[DFT-r2SCAN] V4Ga3Al (space group Pm): cohesive energy of the solid = 4.12 eV/atom, density of states at the Fermi level = 0.34 per eV per atom, bare Sommerfeld coefficient = 6.48 mJ/(mol K²), ρ_calc = 6.30 g cm⁻³
[DFT-r2SCAN] EuRu2GeAs (space group I4mm): E above hull = 0.0 meV atom⁻¹, cohesive energy of the solid = 5.03 eV/atom, density of states at the Fermi level = 0.62 per eV per atom, bare Sommerfeld coefficient = 7.35 mJ/(mol K²), ρ_calc = 9.04 g cm⁻³
[DFT-r2SCAN] FeNiP (space group P-62m): E above hull = 12 meV atom⁻¹, cohesive energy of the solid = 4.66 eV/atom, density of states at the Fermi level = 0.42 per eV per atom, bare Sommerfeld coefficient = 3.00 mJ/(mol K²), ρ_calc = 7.16 g cm⁻³
[DFT-r2SCAN] Nb6VPt (space group Pm-3): E above hull = 20 meV atom⁻¹, cohesive energy of the solid = 6.36 eV/atom, density of states at the Fermi level = 0.98 per eV per atom, bare Sommerfeld coefficient = 18.48 mJ/(mol K²), ρ_calc = 9.63 g cm⁻³, ΔE_f with SOC = -0.246 eV/atom
[PBEsol+DMFT] MoCoPt2 (space group P4/mmm): coefficient of the T-linear term in the electronic heat capacity = 23.684 mJ/(mol K²)
[DFT-r2SCAN] Y2ON (space group C2/c): E above hull = 30 meV atom⁻¹, cohesive energy of the solid = 6.55 eV/atom, density of states at the Fermi level = 0.22 per eV per atom, bare Sommerfeld coefficient = 2.08 mJ/(mol K²), ρ_calc = 6.08 g cm⁻³
[DFT-r2SCAN] HfZrCN (space group P4/mmm): S(298.15 K) = 77.24 J/(mol K)
[PBEsol+DMFT] TiTaSi (space group P4/nmm), (100) surface, 10.7 Å film: coefficient of the T-linear term in the electronic heat capacity = 7.704 mJ/(mol K²)
[DFT-r2SCAN] MgRuGa5 (space group P4/mmm): E above hull = 108 meV atom⁻¹, cohesive energy of the solid = 3.35 eV/atom, density of states at the Fermi level = 0.28 per eV per atom, bare Sommerfeld coefficient = 4.62 mJ/(mol K²), ρ_calc = 6.68 g cm⁻³
[a learned potential, harmonic, at constant volume, without any electrons' part, on a structure that the potential relaxed and DFT didn't] AlB2-type ScB2 (space group P6/mmm): harmonic phonon heat capacity at 298 K calculated with a machine-learned potential = 47.4 J/(mol K)
[r2SCAN+rVV10] BaSb2S4 (space group P2_1/c): S_vib(50 K) = 39.9 J/(mol K), S_vib(100 K) = 100.8 J/(mol K), S_vib(200 K) = 194.6 J/(mol K), S_vib(298 K) = 257.6 J/(mol K), S_vib(600 K) = 375.2 J/(mol K), S_vib(1000 K) = 463.4 J/(mol K)
[DFT-PBEsol] Ca2PtPd (space group Fm-3m): lowest Γ-point phonon frequency excluding acoustic modes (imaginary reported as negative) = 70.91 cm⁻¹, isotropically averaged linear thermal expansion coefficient (TEC) at 300 K = 16.35 ppm/K, mode-averaged Grüneisen parameter at T = 300 K = 1.825, C_p(300 K) = 99.28 J/(mol K), S(298.15 K) = 168.40 J/(mol K)
[DFT-r2SCAN] HfFe3P2 (space group C2/m): E above hull = 37 meV atom⁻¹, cohesive energy of the solid = 5.16 eV/atom, density of states at the Fermi level = 0.37 per eV per atom, bare Sommerfeld coefficient = 5.28 mJ/(mol K²), ρ_calc = 9.02 g cm⁻³, ΔE_f with SOC = -0.635 eV/atom
[DFT-r2SCAN] Ti3WMo2B4 (space group Amm2): E above hull = 37 meV atom⁻¹, cohesive energy of the solid = 6.50 eV/atom, density of states at the Fermi level = 0.34 per eV per atom, bare Sommerfeld coefficient = 8.0 mJ/(mol K²), ρ_calc = 8.27 g cm⁻³, ΔE_f with SOC = -0.685 eV/atom
[PBEsol+DMFT] Ba2NiI (space group P2_1/m), on the lattice of Sr2NiI: coefficient of the T-linear term in the electronic heat capacity = 5.772 mJ/(mol K²)
[DFT-r2SCAN] Ba3Ga2Al4 (space group P-6m2): E above hull = 31 meV atom⁻¹, cohesive energy of the solid = 3.28 eV/atom, density of states at the Fermi level = 0.47 per eV per atom, bare Sommerfeld coefficient = 9.90 mJ/(mol K²), ρ_calc = 3.99 g cm⁻³
[DFT-r2SCAN] Ca2Co2Si2C (space group C2/m): E above hull = 60 meV atom⁻¹, cohesive energy of the solid = 4.77 eV/atom, density of states at the Fermi level = 0.39 per eV per atom, bare Sommerfeld coefficient = 6.37 mJ/(mol K²), ρ_calc = 4.04 g cm⁻³
[DFT-r2SCAN] forsterite (Mg2SiO4) (space group Pnma): volume V at T = 300 K = 10.48 Å3/atom, ρ(300 K) = 3.19 g cm⁻³, static bulk modulus = 130 GPa, bulk modulus (0 K) = 125 GPa, bulk modulus (300 K) = 123 GPa, C_p(300 K) = 119.0 J/(mol K) [experiment: volume = 10.37 Å³/atom (298 K, diffraction), density = 3.222 g/cm³ (300 K), bulk modulus = 127 GPa, heat capacity = 119.1 J/(mol K) (forsterite, 300 K)]
[r2SCAN+rVV10] ordered TaSe1.5S0.5 (space group P-6m2): E above hull = 10 meV atom⁻¹, cohesive energy of the solid = 5.64 eV/atom, density of states at the Fermi level = 0.43 per eV per atom, bare Sommerfeld coefficient = 3.03 mJ/(mol K²), ρ_calc = 8.05 g cm⁻³, ΔE_f with SOC = -0.995 eV/atom
[DFT-r2SCAN] rock-salt gallium(III) nitride (GaN) (space group Fm-3m): isotropically averaged linear thermal expansion coefficient (TEC) at 300 K = 11.41 ppm/K, mode-averaged Grüneisen parameter at T = 300 K = 2.413, C_p(300 K) = 40.40 J/(mol K), S(298.15 K) = 38.06 J/(mol K) [experiment: GaN (P63mc): heat capacity = 35.4 J/(mol K) (single crystal, 298 K, DSC), standard entropy = 36.4 J/(mol K) (at 298 K, by low-temperature heat-capacity calorimetry); GaN (hexagonal, P63mc): linear thermal expansion coefficient = 5.59 10⁻⁶/K]
[r2SCAN+rVV10] MgTi3S6 (space group P-3m1): E above hull = 99 meV atom⁻¹, cohesive energy of the solid = 5.03 eV/atom, density of states at the Fermi level = 0.29 per eV per atom, bare Sommerfeld coefficient = 6.8 mJ/(mol K²), ρ_calc = 3.24 g cm⁻³
[DFT-r2SCAN] TaCuZn (space group I4mm): E above hull = 75 meV atom⁻¹, cohesive energy of the solid = 4.47 eV/atom, density of states at the Fermi level = 0.47 per eV per atom, bare Sommerfeld coefficient = 3.30 mJ/(mol K²), ρ_calc = 11.99 g cm⁻³, ΔE_f with SOC = -0.024 eV/atom
[DFT-r2SCAN] GdZnAlGe2 (space group P3m1): E above hull = 0.0 meV atom⁻¹, cohesive energy of the solid = 3.87 eV/atom, density of states at the Fermi level = 0.12 per eV per atom, bare Sommerfeld coefficient = 1.45 mJ/(mol K²), ρ_calc = 6.33 g cm⁻³
[r2SCAN+U] chromium metaphosphate (CrP3O9) (space group P2_1/c): S_vib(50 K) = 13 J/(mol K), S_vib(100 K) = 43 J/(mol K), S_vib(200 K) = 117 J/(mol K), S_vib(298 K) = 185 J/(mol K), S_vib(600 K) = 351 J/(mol K), S_vib(1000 K) = 498 J/(mol K)